DFT results

| crystal | space group | expt. | method | remark | result |
|---|---|---|---|---|---|
| triclinic KTi2VO6 | P-1 | - | r²SCAN+rVV10 | - | ρ_calc 3.61 g cm⁻³; energy above the convex hull of competing phases 10 meV per atom; energy of cohesion 6.32 eV/atom |
| orthorhombic Sb2S | Cmce | - | PBEsol | - | a-axis length 3.865 Å; unit cell dimension b 13.58 Å; unit-cell parameter c 11.27 Å; ρ_calc 6.189 g cm⁻³; mean distance to the closest neighbouring atom 2.642 Å; minimum first-shell coordination distance d_min of Sb 2.493 Å |
| CaAuH | P4/nmm | - | HSE06 | - | E_form -0.59 eV/atom |
| rhombohedral RuIrNi2Al4 | R-3m | - | r²SCAN | doubtful: it includes the strain energy of another functional's geometry | E_form -0.79 eV/atom |
| trigonal ordered AlP0.5As0.5 | P3m1 | - | PBEsol | - | static k value 11.1 |
| tetragonal CsPd5Pb3(001) | P4/mmm | - | r²SCAN | - | WF 1.18 eV |
| rhombohedral KZn4P3 | R-3m | volume = 20.19 Å³/atom (200 K, diffraction) | r²SCAN+rVV10 | - | volume 19.6 Å³/atom |
| RbB2F7 | C2 | - | r²SCAN+rVV10 | - | ρ_calc 2.65 g cm⁻³; energy above the convex hull of competing phases 19 meV per atom; energy of cohesion 5.12 eV/atom |